compound & space group & case & theory & remark & result & expt. \\
\hline
tetragonal Ca$_{3}$AgAu$_{4}$ & P4/mmm & - & r2SCAN & - & unscreened intraband plasma energy 5.40 eV; minimum unscreened ħω_p over polarizations 5.33 eV; lowest plasmon energy 10.83 eV; plasmonic figure of merit −ε′/ε″ at 633 nm 0.58; solar absorptance α$_{s}$ (opaque) 31 %; fraction of daylight transmitted by a 10-nm-thick film 36 % & - \\
monoclinic C$_{5}$H$_{6}$ClN$_{3}$ & P2$_{1}$/c & - & r2SCAN with spin–orbit coupling & - & spin-splitting energy ΔE (VB) 0.00 meV; valence-band spin-splitting strength α$_{v}$ 0.00 eV Å; conduction-band spin splitting 0.00 meV; spin-splitting parameter α of the conduction band 0.00 eV Å & - \\
trigonal TiMn$_{2}$S$_{6}$ & P$\bar{3}$m1 & - & rVV10 & - & lowest zone-center optical phonon frequency (negative if imaginary) 31.21 cm-1 & - \\
CdNiPuO6 & C2/c & - & r2SCAN+U & - & formation enthalpy -1.63 eV atom⁻¹ & - \\
monoclinic ZrSn$_{3}$S$_{7}$Se & Pm & neutral missing sulfur atom (site 3 of 7), 36-atom supercell, referenced to the pure elements & LDA & doubtful: it includes the strain energy of another functional's geometry & defect formation energy 1.50 eV & - \\
monazite-type strontium selenate & - & substitutional lithium impurity at the strontium site & HSE06 & - & (+/-) thermodynamic transition level above the valence band edge 1.15 eV; (+/-) thermodynamic transition level below the conduction band edge 4.81 eV & - \\
rhombohedral SrZr$_{4}$(PO$_{4}$)$_{6}$ & R$\bar{3}$ & substitutional terbium impurity at the strontium site & HSE06 & 4f levels left out & (+/0) thermodynamic transition level above the valence band edge 5.31 eV; (+/0) thermodynamic transition level below the conduction band edge 1.10 eV; (0/-) thermodynamic transition level above the valence band edge 6.04 eV & - \\
CoPt3 & Pm-3m & Pt 4f core level, reference: platinum, in space group 225 & r2SCAN & - & binding energy relative to the Fermi level 71.54 eV; ΔBE 0.47 eV; initial-state shift 0.18 eV; final-state screening contribution to the chemical shift 0.29 eV & - \\
amorphous O$_{0.5714}$In$_{0.1429}$Ga$_{0.1429}$Zn$_{0.1429}$ & - & substitutional yttrium impurity at the indium site, site-averaged, E$_{F}$ at VBM, referenced to hcp Y and tetragonal In & r2SCAN & the same calculation in HSE06 failed its lab check; a learned potential made the glass & formation energy of the +1 charge state -4.82 eV; formation energy of the 0 charge state -4.96 eV & - \\
cubic NbCoCu$_{4}$ & F$\bar{4}$3m & (001) biaxial strain, ε = -1.5% & r2SCAN & - & strain energy per atom 6.066 meV/atom; ⟨σ$_{∥}$⟩ (tension positive) -5.417 GPa & - \\
monoclinic KBe$_{2}$B$_{3}$O$_{7}$ & C2/c & - & r2SCAN & - & mean atomic volume 10.7 Å^3/atom & volume = 10.75 Å³/atom (293 K, diffraction) \\
triclinic SrAgNbO$_{4}$ & P1 & - & r2SCAN & - & magnetic moment 0.00 μB per atom & - \\
monoclinic ZnZrNb$_{2}$O$_{8}$ & P2 & - & r2SCAN & - & m*$_{DOS}$ (electrons) 5.0 m_e; N$_{C}$ (300 K) 2.8e+20 per cm³; energy offset of the second conduction band from the first 0.07 eV; hole effective mass 3.4 m_e; hole DOS effective mass 6.0 m_e; N$_{V}$ (300 K) 3.7e+20 per cm³ & - \\
Ag3NSeO3 & R3c & N vacancy & r2SCAN with HSE06 band edges & Its formation energy is below zero at every Fermi level, so either the crystal takes up this defect in bulk, or a competing phase that would limit it isn't listed & (+/0) thermodynamic transition level above the valence band edge 1.02 eV; (+/0) thermodynamic transition level below the conduction band edge 0.84 eV; (0/-) thermodynamic transition level below the conduction band edge 0.46 eV & - \\
trigonal Ba$_{6}$N$_{3}$H$_{2}$I & P$\bar{3}$m1 & - & r2SCAN+rVV10 & - & formation enthalpy -0.91 eV atom⁻¹ & - \\
tetragonal dimolybdenum pentoxide & I$\bar{4}$ & - & r2SCAN+U & - & minimum molybdenum–oxygen bond distance d$_{min}$ 1.73 angstrom & - \\
rhombohedral Pd$_{2}$Zn$_{3}$ & R$\bar{3}$m & - & r2SCAN+SOC & - & mean atomic volume 14.0 Å^3/atom & - \\
AlCrS3 & Pnma & at 300 K & r2SCAN & - & cutoff frequency for 50% of the phonon heat transport in 100 nm grains 101 cm-1; cutoff frequency for 90% of the phonon heat transport in 100 nm grains 185 cm-1 & - \\
PbMnO3 & C2/c & - & r2SCAN+U & - & m*$_{DOS}$ (electrons) 8.8 m_e; N$_{C}$ (300 K) 6.5e+20 per cm³; gap to the next-higher conduction band in the same spin channel 0.03 eV; hole effective mass 1.7 m_e; hole DOS effective mass 3.5 m_e; N$_{V}$ (300 K) 1.6e+20 per cm³ & - \\
tetragonal LaNiGa$_{6}$ & P4/mmm & - & r2SCAN & - & mean La Bader volume 22.5 Å3; mean Ni Bader volume 14.8 Å3; mean Ga Bader volume 17.7 Å3 & - \\
LiTlI2 & Cmcm & - & r2SCAN & - & directionally averaged hole effective mass (harmonic mean) 0.551 m_e & - \\
Ta4NiP & P4/mcc & (001) surface, ending in NiP over 4 Ta & r2SCAN & - & workfunction 4.42 eV & - \\
C4H6N2Te2Ge & Pmmn & - & rVV10 & doubtful: it relaxed to a cell whose proportions differ from the given one's by over 8% & electron effective mass m* 1.17 m_e & - \\
tetragonal ordered Hf$_{0.5}$Ti$_{0.5}$O$_{2}$ & I4$_{1}$md & - & PBEsol & - & lowest zone-center optical phonon frequency (negative if imaginary) 63.79 cm-1; average high-frequency dielectric constant 6.193; isotropically averaged refractive index n(λ → ∞) 2.489; Δn (n$_{e}$ − n$_{o}$) 0.172 & Hf0.5Ti0.5O2 (orthorhombic, Pbcn): refractive index = 2.08 (film, at 550 nm, as deposited, XPS Hf:Ti 0.48:0.52) \\
triclinic Cu$_{2}$C$_{4}$N$_{2}$H$_{3}$SCl & P$\bar{1}$ & - & HSE06 & - & theoretical band gap of the monolayer 2.31 eV & - \\
monoclinic C$_{6}$H$_{4}$CuN$_{4}$O$_{2}$ & P2$_{1}$/c & - & r2SCAN+rVV10 & - & elastic modulus c$_{46}$ 5.0 GPa & - \\
tetragonal RhPt$_{2}$Ag & P4/mmm & - & r2SCAN & - & Drude plasma frequency 6.19 eV; Fermi velocity v$_{F}$ (rms) 5.45 ×10⁵ m/s; ρλ 7.97 ×10⁻¹⁶ Ω m²; min. plasma freq. 5.05 eV; maximum plasma frequency 6.69 eV; ρ × λ (best axis) 6.86 ×10⁻¹⁶ Ω m² & - \\
monoclinic CeYBr$_{3}$ & C2/m & - & r2SCAN+rVV10 & - & energy above hull (E$_{hull}$) 36 meV/atom; atomization energy per atom 4.37 eV atom⁻¹; crystallographic density D$_{x}$ 4.96 g/cm^3 & - \\
monoclinic CaCuGe$_{2}$O$_{6}$ & P2$_{1}$/c & - & HSE06 & - & largest magnitude of the magnetisation integrated over one Cu-centred atomic sphere 0.76 Bohr magnetons & - \\
tetragonal KMnBi & P4/nmm & - & r2SCAN+rVV10 & - & unsigned quadrupole coupling constant (QCC) of Mn 8.45 MHz; maximum manganese nuclear quadrupole resonance (NQR) frequency 2.54 MHz; electric field gradient V$_{zz}$ at Bi 1.47 ×10²¹ V/m²; η$_{Q}$(Bi) 0.00; unsigned quadrupole coupling constant (QCC) of Bi 15.0 MHz; maximum bismuth nuclear quadrupole resonance (NQR) frequency 2.50 MHz & - \\
monoclinic Ba$_{8}$IrO$_{2}$ & C2/m & - & r2SCAN+rVV10 & - & volume dependence of the magnetic moment, ∂ln m/∂ln V -0.91; K 9.7 GPa & - \\
Y3TiAl8 & R3m & - & r2SCAN & - & N(E$_{F}$) 0.41 per eV per atom & - \\